{"formula": "Ag4WTe4", "sg": "P-3m1", "xc": "r2SCAN+rVV10", "volume per atom [Å³/atom]": 24.4}
{"formula": "HfTi3CrC5", "sg": "No. 160", "case": "(0001) in-plane biaxial strain of -0.75%", "xc": "GGA-PBEsol", "volume per atom [Å³/atom]": 9.9}
{"formula": "Zr3TiZn4", "sg": "No. 123", "xc": "r²SCAN", "volume per atom [Å³/atom]": 17.6}
{"formula": "Ga4BAs5", "sg": "No. 119", "case": "ε_[100] = -1%, uniaxial", "xc": "r²SCAN", "volume per atom [Å³/atom]": 20.7}
{"formula": "Si3N4", "sg": "No. 161", "xc": "r²SCAN", "volume per atom [Å³/atom]": 10.3, "measured": "Si3N4 (P63/m): volume = 10.40 Å³/atom (295 K, diffraction)"}
{"formula": "Zn2Ta2VO8", "sg": "No. 15", "xc": "r2SCAN+U", "volume per atom [Å³/atom]": 11.4}
{"formula": "rhombohedral Al4C3", "case": "without spin polarization", "xc": "r²SCAN", "volume per atom [Å³/atom]": 11.5, "measured": "Al4C3 (R-3m): volume = 11.42 Å³/atom (diffraction)"}
{"formula": "PdSn2", "sg": "No. 58", "xc": "MACE-MPA-0 (machine-learned potential)", "volume per atom [Å³/atom]": 23.1, "measured": "PdSn2 (I41/acd): volume = 21.37 Å³/atom (diffraction)"}
{"formula": "La4MgAgPb2", "sg": "P4/mmm", "case": "1 + 1 superlattice", "xc": "AM05", "volume per atom [Å³/atom]": 29.6}
{"formula": "Ca2ZnBi2", "sg": "Ibam", "xc": "r2SCAN+rVV10", "volume per atom [Å³/atom]": 29.5}
{"formula": "HfTiIr2Cu2Ga2", "sg": "No. 115", "xc": "HSE06", "volume per atom [Å³/atom]": 14.7}
{"formula": "MgAg4Zn2", "sg": "No. 139", "xc": "r²SCAN", "volume per atom [Å³/atom]": 17.3}
{"formula": "Mg2ZnGe2O7", "sg": "P-421m", "xc": "GGA-PBEsol", "volume per atom [Å³/atom]": 12.5}
{"formula": "K2CaHgSb2", "sg": "No. 72", "xc": "r2SCAN+rVV10", "volume per atom [Å³/atom]": 34.5}
{"formula": "Cu2V2O7", "sg": "No. 5", "xc": "r2SCAN+U+rVV10", "volume per atom [Å³/atom]": 13.1, "measured": "Cu2V2O7 (Fdd2): volume = 12.71 Å³/atom (diffraction)"}
{"formula": "CaLaCrTiO6", "sg": "No. 4", "xc": "r2SCAN+U", "volume per atom [Å³/atom]": 11.5}